Calculated properties

## MgNi₂Al₉ (I4₁/amd)
r2SCAN meta-GGA results
hull distance: 81 meV/atom
crystal binding energy relative to isolated atoms: 3.81 eV per atom
DOS at the Fermi level: 0.25 per eV per atom
bare Sommerfeld coefficient: 7.1 mJ/(mol K²)
ρ: 3.41 g/cc

## Sr₂ScCrAsO₃ (P4/nmm)
r2SCAN meta-GGA results
hull distance: 0.0 meV/atom
crystal binding energy relative to isolated atoms: 5.40 eV per atom
DOS at the Fermi level: 0.23 per eV per atom
bare Sommerfeld coefficient: 4.24 mJ/(mol K²)
ρ: 4.92 g/cc

## Hf4SnC2Sb (P-6m2)
r2SCAN meta-GGA results
hull distance: 41 meV/atom
crystal binding energy relative to isolated atoms: 6.64 eV per atom
DOS at the Fermi level: 0.45 per eV per atom
bare Sommerfeld coefficient: 8.40 mJ/(mol K²)
ρ: 11.72 g/cc
spin-orbit-corrected formation energy per atom: -0.826 eV per atom

## Cu₁₀Sn₃ (P6₃/m)
a learned potential, quasi-harmonic to first order, at constant pressure, without any electrons' part, on a structure that the potential relaxed and DFT didn't results
Cp at 300 K (MLIP): 324 J/(mol K)

## CsSc10Hf4Te24 (C2/m), element: Cs
a learned potential, harmonic, at constant volume, without any electrons' part, on a structure that the potential relaxed and DFT didn't results
harmonic heat capacity at 298 K by a learned potential: 940 J/(mol K)

## Pd₅AlP (P4/mmm)
r2SCAN meta-GGA results
hull distance: 0.0 meV/atom
crystal binding energy relative to isolated atoms: 4.60 eV per atom
DOS at the Fermi level: 0.13 per eV per atom
bare Sommerfeld coefficient: 2.17 mJ/(mol K²)
ρ: 9.55 g/cc

## Au₆Ga₂Sb (C2/m)
r2SCAN meta-GGA results
hull distance: 78 meV/atom
crystal binding energy relative to isolated atoms: 3.23 eV per atom
DOS at the Fermi level: 0.31 per eV per atom
bare Sommerfeld coefficient: 6.57 mJ/(mol K²)
ρ: 13.74 g/cc
spin-orbit-corrected formation energy per atom: -0.033 eV per atom

## V₃Si₅Ge (C2)
PBEsol+DMFT results
electronic specific-heat coefficient γ: 20.736 mJ/(mol K²)

## TaNb2WTe8 (Imm2)
r2SCAN+rVV10 results
hull distance: 30 meV/atom
crystal binding energy relative to isolated atoms: 4.57 eV per atom
DOS at the Fermi level: 0.21 per eV per atom
bare Sommerfeld coefficient: 6.0 mJ/(mol K²)
ρ: 8.04 g/cc
spin-orbit-corrected formation energy per atom: -0.374 eV per atom

## VIr (C2/m)
PBEsol+DMFT results
electronic specific-heat coefficient γ: 6.734 mJ/(mol K²)

## Sc₂ZrCoCu₂Al₃ (Amm2)
PBEsol+DMFT results
electronic specific-heat coefficient γ: 25.632 mJ/(mol K²)

## Sr₆Ru₃O₁₄ (P3)
r2SCAN meta-GGA results
heat capacity at constant volume (50 K): 110 J/(mol K)
heat capacity at constant volume (100 K): 246 J/(mol K)
heat capacity at constant volume (200 K): 398 J/(mol K)
heat capacity at constant volume (298 K): 469 J/(mol K)
heat capacity at constant volume (600 K): 540 J/(mol K)
heat capacity at constant volume (1000 K): 561 J/(mol K)

## Ho₂MgGeO₆ (P2₁/c)
a learned potential, harmonic, on a structure that the potential relaxed and DFT didn't results
ω_upper/ω_lower of the lowest phonon gap (MLIP, 1 if none): 1.05
MLIP zero-point energy E_ZPE: 68.5 meV/atom
vibrational contribution to the entropy at T = 298 K (ML potential): 183 J/(mol K)

## Na3Mn2ZrTe6 (C2/m)
r2SCAN+rVV10 results
hull distance: 26 meV/atom
crystal binding energy relative to isolated atoms: 3.49 eV per atom
DOS at the Fermi level: 0.34 per eV per atom
bare Sommerfeld coefficient: 9.7 mJ/(mol K²)
ρ: 5.17 g/cc
spin-orbit-corrected formation energy per atom: -0.874 eV per atom

## Hf₄Zr₄Ir₄Co₃Ni (P4̄3m)
PBEsol+DMFT results
remark: not the ground state
electronic specific-heat coefficient γ: 67.89 mJ/(mol K²)

## LaNiIrGe₂ (I4̄m2)
r2SCAN meta-GGA results
hull distance: 83 meV/atom
crystal binding energy relative to isolated atoms: 5.43 eV per atom
DOS at the Fermi level: 0.41 per eV per atom
bare Sommerfeld coefficient: 4.80 mJ/(mol K²)
ρ: 9.76 g/cc
spin-orbit-corrected formation energy per atom: -0.735 eV per atom

## Ga₄P₂AsSb (I4̄)
PET-OMAD-S (machine-learned potential) results
lowest optical phonon frequency at Γ (imaginary shown as negative): 77.49 1/cm
average linear thermal expansion coefficient at 300 K: 6.809 ppm/°C
Grüneisen constant γ at 300 K: 0.803
Cp(300 K): 183.12 J/(mol K)
S at 298.15 K: 248.96 J/(mol K)

## LaMgZnGa2 (I-4m2)
r2SCAN meta-GGA results
hull distance: 7 meV/atom
crystal binding energy relative to isolated atoms: 3.11 eV per atom
DOS at the Fermi level: 0.28 per eV per atom
bare Sommerfeld coefficient: 3.30 mJ/(mol K²)
ρ: 5.81 g/cc

## BaCr₂O₄ (Pmmn)
r2SCAN+U results
average atomic volume at 300 K: 13.62 Å³/atom
density at 300 K: 5.32 g/cc
bulk modulus K0 in the static approximation: 128 GPa
B(0 K): 126 GPa
B(300 K): 124 GPa
Cp(300 K): 135.1 J/(mol K)
experiment: volume 13.37 Å³/atom (diffraction); BaCr2O4 (orthorhombic): density 4.9 g/cm³

## PuOs2Si2 (I4/mmm)
r2SCAN meta-GGA results
hull distance: 0.0 meV/atom
crystal binding energy relative to isolated atoms: 6.43 eV per atom
DOS at the Fermi level: 0.76 per eV per atom
bare Sommerfeld coefficient: 9.00 mJ/(mol K²)
ρ: 13.31 g/cc
spin-orbit-corrected formation energy per atom: -0.665 eV per atom

## Y₂PtGa₂ (C2/m)
r2SCAN meta-GGA results
hull distance: 16 meV/atom
crystal binding energy relative to isolated atoms: 4.93 eV per atom
DOS at the Fermi level: 0.43 per eV per atom
bare Sommerfeld coefficient: 5.10 mJ/(mol K²)
ρ: 7.97 g/cc
spin-orbit-corrected formation energy per atom: -1.007 eV per atom

## Ni₂RhAl₄ (I4/mmm)
PBEsol+DMFT results
electronic specific-heat coefficient γ: 17.297 mJ/(mol K²)

## HT-clinoenstatite MgSiO₃
r2SCAN meta-GGA results
vibrational entropy S_vib at T = 50 K: 2.0 J/(mol K)
vibrational entropy S_vib at T = 100 K: 11.0 J/(mol K)
vibrational entropy S_vib at T = 200 K: 39.5 J/(mol K)
vibrational entropy S_vib at T = 298 K: 67.0 J/(mol K)
vibrational entropy S_vib at T = 600 K: 134.0 J/(mol K)
vibrational entropy S_vib at T = 1000 K: 192.5 J/(mol K)
experiment: MgSiO3 (enstatite, Pbca): standard entropy 67.74 J/(mol K) (298 K)

## La₄SiBiSe₂ (P2/m)
r2SCAN+rVV10 results
hull distance: 49 meV/atom
crystal binding energy relative to isolated atoms: 5.37 eV per atom
DOS at the Fermi level: 0.30 per eV per atom
bare Sommerfeld coefficient: 5.68 mJ/(mol K²)
ρ: 6.38 g/cc
spin-orbit-corrected formation energy per atom: -1.661 eV per atom

## Hf₂ZrRh₃ (P3̄m1)
r2SCAN meta-GGA results
hull distance: 79 meV/atom
crystal binding energy relative to isolated atoms: 6.64 eV per atom
DOS at the Fermi level: 0.76 per eV per atom
bare Sommerfeld coefficient: 10.74 mJ/(mol K²)
ρ: 11.99 g/cc
spin-orbit-corrected formation energy per atom: -0.860 eV per atom

## Ru₄Si₃ (Pnma)
r2SCAN meta-GGA results
vibrational entropy S_vib at T = 50 K: 9.8 J/(mol K)
vibrational entropy S_vib at T = 100 K: 44.1 J/(mol K)
vibrational entropy S_vib at T = 200 K: 119.7 J/(mol K)
vibrational entropy S_vib at T = 298 K: 177.8 J/(mol K)
vibrational entropy S_vib at T = 600 K: 291.9 J/(mol K)
vibrational entropy S_vib at T = 1000 K: 379.4 J/(mol K)

## Sr₂Cu₂O₅ (Pbam), -1.2% axial strain in the [100] direction
PBEsol+DMFT results
electronic specific-heat coefficient γ: 3.537 mJ/(mol K²)

## CsTa₂₈Nb₁₆Bi₈ (P4/mmm), element: Cs
r2SCAN, harmonic, at constant volume results
CV(298 K) from r2SCAN harmonic phonons: 1277 J/(mol K)

## Mn₅Ga₂Si (I4/mmm)
r2SCAN meta-GGA results
hull distance: 48 meV/atom
crystal binding energy relative to isolated atoms: 3.53 eV per atom
DOS at the Fermi level: 0.44 per eV per atom
bare Sommerfeld coefficient: 8.32 mJ/(mol K²)
ρ: 7.17 g/cc

## La₂PN₄ (Pnma)
r2SCAN meta-GGA results
hull distance: 26 meV/atom
crystal binding energy relative to isolated atoms: 5.65 eV per atom
DOS at the Fermi level: 0.42 per eV per atom
bare Sommerfeld coefficient: 7.00 mJ/(mol K²)
ρ: 6.15 g/cc

## amorphous Co₅₉B₃₅Sc₆
r2SCAN meta-GGA results
remark: a learned potential made the glass
S_vib(300 K): 2.60 k_B per atom
zero-point energy (ZPE): 59.6 meV/atom

## La₃RuC₃ (Cmcm)
r2SCAN meta-GGA results
hull distance: 114 meV/atom
crystal binding energy relative to isolated atoms: 6.09 eV per atom
DOS at the Fermi level: 0.55 per eV per atom
bare Sommerfeld coefficient: 9.10 mJ/(mol K²)
ρ: 6.79 g/cc